Computed values

Ni₃Sn in which lead replaces 1 of 6 tin atoms; r²SCAN; relative volume of formation -15.2 %; ΔHf -0.1016 eV/atom; energy relative to the lowest-energy decomposition products 0.037 eV/atom
Co9B2Ge4 (I-42m), +3% uniaxial strain along [001]; PBEsol+DMFT; electronic specific heat coefficient Cel/T 64.06 mJ/(mol K²)
NaRuO₂ (C2/m, No. 12); r²SCAN; energy above the convex hull 62 meV per atom; crystal binding energy relative to isolated atoms 4.57 eV per atom; total DOS at the Fermi energy 0.11 per eV per atom; band value of the electronic specific heat coefficient 1.04 mJ/(mol K²); D_calc 6.02 g/cm3
LaYRh (P2₁/c, No. 14); r²SCAN; energy above the convex hull 63 meV per atom; crystal binding energy relative to isolated atoms 5.08 eV per atom; total DOS at the Fermi energy 0.71 per eV per atom; band value of the electronic specific heat coefficient 5.04 mJ/(mol K²); D_calc 6.03 g/cm3
Ga₂TeSe₂ (Cc, No. 9); r²SCAN, harmonic, at constant volume; harmonic phonon specific heat Cph at 298 K using the r2SCAN functional 118.5 J/(mol K)
Ir₇Ni (Fm3̄m, No. 225), +1.5% strain applied along the [110] axis; PBEsol+DMFT; electronic specific heat coefficient Cel/T 38.768 mJ/(mol K²)
β-magnesium molybdate (MgMoO4); r²SCAN; heat capacity Cv at 50 K 18.6 J/(mol K); heat capacity Cv at 100 K 47.4 J/(mol K); heat capacity Cv at 200 K 88.2 J/(mol K); heat capacity Cv at 298 K 109.2 J/(mol K); heat capacity Cv at 600 K 135.0 J/(mol K); heat capacity Cv at 1000 K 144.0 J/(mol K) [experimental value: heat capacity = 26.57 cal/(mol K) (298 K)]
Ni₉Ge₂Si (P4/mmm, No. 123); r²SCAN; energy above the convex hull 0.0 meV per atom; crystal binding energy relative to isolated atoms 4.83 eV per atom; total DOS at the Fermi energy 0.49 per eV per atom; band value of the electronic specific heat coefficient 13.7 mJ/(mol K²); D_calc 8.98 g/cm3
LaRuIn (C2/m); r²SCAN; energy above the convex hull 71 meV per atom; crystal binding energy relative to isolated atoms 4.62 eV per atom; total DOS at the Fermi energy 0.54 per eV per atom; band value of the electronic specific heat coefficient 3.78 mJ/(mol K²); D_calc 8.29 g/cm3
Cu₆AgAu₅ (Cmmm, No. 65); r²SCAN; energy above the convex hull 21 meV per atom; crystal binding energy relative to isolated atoms 3.65 eV per atom; total DOS at the Fermi energy 0.29 per eV per atom; band value of the electronic specific heat coefficient 8.2 mJ/(mol K²); D_calc 14.06 g/cm3; formation energy with SOC -0.045 eV per atom
SrTiNiAs₂ (I4̄m2, No. 119); r²SCAN; energy above the convex hull 21 meV per atom; crystal binding energy relative to isolated atoms 4.38 eV per atom; total DOS at the Fermi energy 0.09 per eV per atom; band value of the electronic specific heat coefficient 1.05 mJ/(mol K²); D_calc 5.62 g/cm3
w-boron nitride (BN) (P6₃mc, No. 186); r²SCAN; average linear thermal expansion coefficient at 300 K 1.621 ppm/°C; macroscopic Grüneisen parameter at 300 K 0.842; heat capacity at constant pressure (300 K) 16.138 J/(mol K); entropy at 298.15 K 6.522 J/(mol K) [experimental value: linear thermal expansion coefficient = 2.7 10⁻⁶/K (wurtzite, 296 K), heat capacity = 16.51 J/(mol K) (w-BN (wurtzite), 300 K); BN (P63/mmc): standard entropy = 15 J/(mol K) (298.15 K, evaluated compilation)]
PdAuGa₂ (P2₁/m, No. 11); r²SCAN; energy above the convex hull 102 meV per atom; crystal binding energy relative to isolated atoms 3.64 eV per atom; total DOS at the Fermi energy 0.28 per eV per atom; band value of the electronic specific heat coefficient 2.64 mJ/(mol K²); D_calc 11.51 g/cm3; formation energy with SOC -0.341 eV per atom
Y3TaO7 (P-1); r²SCAN; heat capacity Cv at 50 K 33 J/(mol K); heat capacity Cv at 100 K 92 J/(mol K); heat capacity Cv at 200 K 175 J/(mol K); heat capacity Cv at 298 K 216 J/(mol K); heat capacity Cv at 600 K 256 J/(mol K); heat capacity Cv at 1000 K 267 J/(mol K)
YRhCu (Cmcm, No. 63); r²SCAN; energy above the convex hull 47 meV per atom; crystal binding energy relative to isolated atoms 5.03 eV per atom; total DOS at the Fermi energy 0.44 per eV per atom; band value of the electronic specific heat coefficient 3.12 mJ/(mol K²); D_calc 7.94 g/cm3
Ti4CoGa3 (P4/mmm); r²SCAN; energy above the convex hull 61 meV per atom; crystal binding energy relative to isolated atoms 4.45 eV per atom; total DOS at the Fermi energy 0.64 per eV per atom; band value of the electronic specific heat coefficient 12.00 mJ/(mol K²); D_calc 6.39 g/cm3